- Zr2Ni (space group I4/mcm): DFT (PBEsol) atomic volume 17.7 Å^3/atom [measured: volume 18.32 Å³/atom (diffraction)]
- SrZrTe3 (space group Pnma): r2SCAN+rVV10 ρ_calc 5.84 g/cc, energy relative to competing phases 57 meV/atom, crystal binding energy relative to isolated atoms 4.48 eV per atom, density of states at the Fermi level 0.045 per eV per atom
- LiNi2Sn3 (space group P-6m2): r2SCAN meta-GGA ρ(300 K) 12.4 micro-ohm cm
- Sc(OH)2Br (space group P-3m1): r2SCAN+rVV10 total magnetic moment per atom 0.00 μ_B/atom